formula, space group, case, theory, remark, calculated bandgap [eV], observed
CsCl-type MgRh, -, -, r²SCAN, -, 0.00, -
rhombohedral Ge3 O14 Pb1 Y4, R-3m, -, DD-r2SCANH with spin-orbit coupling, -, 4.77, -
stannite-type Cu2ZnGeSe4, -, -, HSE, -, 0.88, Cu2ZnGeSe4 (tetragonal): band gap 1.63 eV
In3GaTeSe3, P3m1, +2.4% biaxial strain in the (0001) plane, HSE, doubtful: the gap is so narrow that the bands may be crossed or inverted, 0.12, -
zinc-blende CdS, F-43m, P = 6 GPa, SCAN, -, 1.63, "CdS (sphalerite, F-43m) at ambient pressure: band gap 2.42 eV (298 K)"
monoclinic O4 Sn1 W1, P21/c, -, HSE, -, 3.14, "O4 Sn1 W1 (β, P213): optical gap 2.91 eV (powder, microcubes)"
cubic Ag1 Au1 In1, F-43m, -, r²SCAN, -, 0.00, -
monoclinic ordered Ga0.25Al0.75As, Pm, -, GW (G0W0@PBE), -, 1.78, "Ga0.25Al0.75As (alloy, F-43m): band gap 2.0 eV (300 K, indirect, Schottky barrier photoresponse)"
rhombohedral N2 Si1 Zn1, R3m, -, HSE06@PBE, -, 2.22, -
trigonal ordered In0.5Ga0.5N, P3m1, -, LDA (VWN), -, 0.37, "In0.5Ga0.5N (alloy, wurtzite, P63mc): band gap 1.75 eV (film, 295 K, optical absorption)"
monoclinic As2 La1 Na1, P21/m, -, HSE, -, 0.00, -
zinc-blende CdTe, F-43m, -, r²SCAN, -, 1.18, band gap 1.47 eV (300 K)